Formula  Symmetry  System  expt.  Theory  Remark  Result
tetragonal SnRbIBr$_2$  P4/mbm  -  -  G0W0 with spin-orbit coupling  -  computed energy gap 1.31 eV
monoclinic strontium niobium vanadium oxide SrNb$_2$V$_2$O$_{11}$  Cm  -  -  r2SCAN  -  E$_{form}$ -2.87 eV/atom
hexagonal cerium nickel boride CeNi$_4$B  P6/mmm  -  -  r2SCAN  -  shear modulus G 77.1 GPa; Young's modulus E 202 GPa
rhombohedral KSbAs$_2$O$_8$  R$\bar{3}$  -  -  r2SCAN  -  average volume per atom 15.3 Å³ per atom
rhombohedral cadmium zinc chloride Cd$_3$Zn$_2$Cl$_{10}$  R$\bar{3}$m  -  -  r2SCAN  -  E$_{form}$ -1.28 eV/atom
tetragonal sodium magnesium tin sulfide Na$_2$MgSnS$_4$  I$\bar{4}$  -  -  r2SCAN+rVV10  -  computed direct band gap 2.85 eV
tetragonal intermetallic Hf$_3$OsPt$_4$In$_2$  P4/mmm  -  -  r2SCAN  -  E$_{form}$ -0.84 eV/atom
hexagonal dysprosium oxide  P6$_3$22  -  Dy2O3 (Ia-3): band gap 4.9 eV (optical edge)  HSE06  4f levels left out  computed direct band gap 4.32 eV
triclinic HgSi$_3$Te$_6$  P$\bar{1}$  no spin  -  PBE  -  average volume per atom 60.5 Å³ per atom
Bi$_2$Te$_2$S  -  nanosheet, two layers, turned 180°, Te over S  -  rVV10  -  computed minimum direct band gap 0.737 eV
monoclinic zinc zirconium tantalum oxide ZnZrTa$_2$O$_8$  P2  -  -  r2SCAN  -  magnetic moment 0.00 μ_B/atom
tetragonal In$_2$TeSe$_4$  I4/m  -  -  r2SCAN  -  high-frequency dielectric constant 9.07